Computed values

| crystal | symmetry | system | theory | remark | calculated energy gap [eV] | measured |
|---|---|---|---|---|---|---|
| Ni2MnGeO6 | R3 | - | hybrid DFT (HSE06) | - | 1.97 | - |
| C₆H₂Cl₂O₄ | P2₁/c, monoclinic | -1% (001) biaxial strain | HSE06+D3 | - | 2.03 | - |
| H2 N1 O3 Rb1 S1 | Pbca, orthorhombic | - | hybrid DFT (HSE06) | - | 7.19 | - |
| chalcopyrite MgSnP₂ | - | - | hybrid DFT (HSE06) | - | 2.10 | - |
| As1 Br8 Cl24 I12 Sb3 | P1̄, triclinic | - | an optimally tuned hybrid with spin-orbit coupling | - | 2.23 | - |
| Ca2V2O7 | C2/m | - | r2SCAN-L | - | 3.32 | Ca2V2O7 (P-1): band gap = 2.67 eV (powder, UV-visible absorption edge) |
| Ce1 Hf2 N4 | Cmcm, orthorhombic | - | DFT (r2SCAN) | - | 0.00 | - |
| Ag2HgGeS2Se2 | Fmm2 | on the lattice of Ag2HgSnS2Se2 | HSE12s | - | 0.82 | - |
| MgAl2PbO6 | P-3m1 | - | TM | - | 0.00 | - |
| CrHfF6 | I4/mmm | at 6 GPa | hybrid DFT (HSE06) | doubtful | 3.05 | - |
| Cd1 S3 Zn2 | P3m1, trigonal | +1.6% (112̄0) biaxial strain | DFT-PBEsol | - | 1.25 | - |
| C₁₂H₁₃CdNO₆S₂ | P2₁, monoclinic | - | hybrid DFT (HSE06) | - | 4.96 | - |